{"formula": "Zr2TaSe6", "sg": "C2/m", "xc": "r2SCAN+rVV10", "occupation n_4d per Zr atom": 2.8, "occupation n_5d per Ta atom": 3.7, "occupation n_4p per Se atom": 4.4, "band center ε_4p − EF of occupied Se states [eV]": -3.36}
{"formula": "KPdPaTe₃", "sg": "Cmcm", "xc": "r2SCAN+rVV10", "atomic volume [Å³/atom]": 30.6}
{"formula": "TiPd₂Cu", "sg": "I4/mmm", "xc": "DFT (r2SCAN)", "occupation n_3d per Ti atom": 2.8, "band center ε_3d − EF of occupied Ti states [eV]": -2.38, "occupation n_4d per Pd atom": 9.3, "band center ε_4d − EF of occupied Pd states [eV]": -3.68, "occupation n_3d per Cu atom": 9.7, "band center ε_3d − EF of occupied Cu states [eV]": -2.90}
{"formula": "Li₃Mn₈O₁₆", "sg": "Pm", "xc": "r2SCAN+U", "net spin moment [μ_B/atom]": 0.85}
{"formula": "Sn(100) (I4₁/amd)/As₂SO₆(001) (P2₁2₁2)", "xc": "r2SCAN+rVV10", "remark": "this method failed a lab check: work of separation", "W_sep [J/m2]": 0.28}
{"formula": "Fr₃MnH₆", "sg": "Fm3̄m", "xc": "DFT (r2SCAN)", "mean atoms-in-molecules (AIM) basin volume for Fr [Å³]": 41.6, "mean atoms-in-molecules (AIM) basin volume for Mn [Å³]": 11.8, "mean atoms-in-molecules (AIM) basin volume for H [Å³]": 12.6}
{"formula": "Pd5Au", "sg": "Cmmm", "xc": "DFT (r2SCAN)", "logarithmic volume derivative of the magnetic moment": 3.90, "modulus of hydrostatic compression [GPa]": 176}
{"formula": "RuCo₂Ni₂Si₁₀", "sg": "R3m", "case": "+1.2% [0001] uniaxial strain", "xc": "SevenNet-l3i5 (machine-learned potential)", "strain energy [meV atom⁻¹]": 0.541, "uniaxial stress σ (positive in tension) [GPa]": 1.085}
{"formula": "Hf₂Pd₂InBi", "sg": "I4̄2d", "case": "holes in the valence band", "xc": "HSE06 + spin-orbit coupling", "maximum PF/τ at 300 K [×10¹⁰ W/(m K² s)]": 14, "maximum PF/τ at 600 K [×10¹⁰ W/(m K² s)]": 36, "maximum PF/τ at 900 K [×10¹⁰ W/(m K² s)]": 55}
{"formula": "monolayer Sb2Te3 on TaS2", "xc": "r2SCAN+rVV10 with HSE06 band edges", "remark": "this method failed a lab check: a barrier's change between two contacts, against spectra", "n-type barrier height [eV]": 0.582, "p-type barrier height [eV]": 0.152}
{"formula": "K2AlTlTe4", "sg": "I-42m", "xc": "HISS", "atomic volume [Å³/atom]": 34.2}
{"formula": "CuCdVO₄", "sg": "Cmcm", "xc": "hybrid DFT (HSE06)", "calculated bandgap energy [eV]": 2.34}
{"formula": "pyrochlore neodymium ruthenate", "xc": "DFT (r2SCAN)", "minimum Ru–O interatomic distance [Å]": 2.02, "minimum Nd–O interatomic distance [Å]": 2.25}
{"formula": "SiO2", "sg": "I-42d", "xc": "DFT (r2SCAN)", "rigidity modulus [GPa]": 32.0, "modulus of elasticity in tension [GPa]": 67.8, "negative ratio of transverse to axial strain": 0.06, "mass density [g/cc]": 2.23, "modulus of hydrostatic compression [GPa]": 23.2, "universal elastic anisotropy index": 1.2, "lab value": "SiO2 (P3221): Young's modulus 95.6 GPa (single crystal, Hill average of measured single-crystal constants); SiO2 (amorphous): Poisson's ratio 0.17; SiO2 (amorphous, fused silica): bulk modulus 37 GPa (approximate value); SiO2 (amorphous, vitreous): shear modulus 31 GPa (298 K); SiO2 (hexagonal quartz-like): density 2.65 g/cm³"}
{"formula": "Ti₂VGaC", "sg": "P4/mmm", "xc": "DFT (r2SCAN)", "mean atoms-in-molecules (AIM) basin volume for Ti [Å³]": 10.5, "mean atoms-in-molecules (AIM) basin volume for V [Å³]": 11.9, "mean atoms-in-molecules (AIM) basin volume for Ga [Å³]": 23.1, "mean atoms-in-molecules (AIM) basin volume for C [Å³]": 12.8}
{"formula": "L12 NbRu₃", "sg": "Pm3̄m", "case": "+2% strain along the [001] axis, no transverse cell relaxation", "xc": "DFT-PBEsol", "calculated bandgap energy [eV]": 0.00, "lab value": "unstrained NbRu3 (phase not stated): band gap 0 eV (a metal, no gap)"}
{"formula": "Zr₃SiO₈", "sg": "I4̄2m", "case": "substitutional phosphorus impurity at the silicon site", "xc": "r2SCAN with HSE06 band edges", "remark": "further charges may be stable", "emission bandwidth at 300 K for hole capture by a center of charge 0 [eV]": 0.61}
{"formula": "dimercury difluoride", "sg": "I4/mmm", "xc": "DFT (LDA)", "remark": "doubtful: it relaxed to a cell whose proportions differ from the given one's by over 8%", "lowest zone-center optical phonon frequency (negative if imaginary) [cm⁻¹]": 37.68}
{"formula": "Y₂Mg₂Ag", "sg": "I4/mmm", "xc": "DFT (r2SCAN)", "free-carrier plasma energy without interband screening [eV]": 3.90, "lowest bare plasma energy over all polarisations [eV]": 3.15, "lowest plasmon frequency [eV]": 11.46, "plasmonic quality factor −ε1/ε2 at 633 nm": 0.47, "absorptance averaged over the solar spectrum in the opaque limit [%]": 37, "light transmittance τv of a 10 nm layer [%]": 30}
{"formula": "SrSnSb2", "sg": "I-42d", "case": "temperature: 300, bands: hse06, doping: 20", "xc": "Boltzmann transport in two models of scattering (r2SCAN's bands fitted to HSE06's, with spin-orbit coupling)", "two-signed Seebeck coefficient at 300 K [μV/K]": 0.0}
{"formula": "quaternary Heusler MnCoNiSn", "sg": "F4̄3m", "xc": "DFT (r2SCAN)", "R(450 nm) [%]": 40, "R(550 nm) [%]": 50, "R(633 nm) [%]": 53, "R(650 nm) [%]": 52}
{"formula": "Zn2SeS", "sg": "P-4m2", "case": "S on Zn's site", "xc": "r2SCAN with HSE06 band edges", "number of unpaired electrons per defect of charge +2": 0.00, "number of unpaired electrons per defect of charge +1": 1, "number of unpaired electrons per defect of charge 0": 0.00, "number of unpaired electrons per defect of charge -1": 1, "number of unpaired electrons per defect of charge -2": 0.00}
{"formula": "SrHgRuO5", "sg": "P63/m", "xc": "DFT (r2SCAN)", "E_above_hull [meV atom⁻¹]": 0.0, "cohesion energy [eV atom⁻¹]": 4.34, "mass density [g/cc]": 6.69, "DFT+SOC formation energy [eV atom⁻¹]": -1.493}
{"formula": "Bi₃Te₄", "sg": "C2/m", "xc": "r2SCAN+rVV10", "free-carrier plasma energy without interband screening [eV]": 2.75, "lowest bare plasma energy over all polarisations [eV]": 1.32, "lowest plasmon frequency [eV]": 15.99, "absorptance averaged over the solar spectrum in the opaque limit [%]": 47, "light transmittance τv of a 10 nm layer [%]": 12, "hyperbolic bandwidth [eV]": 0.11}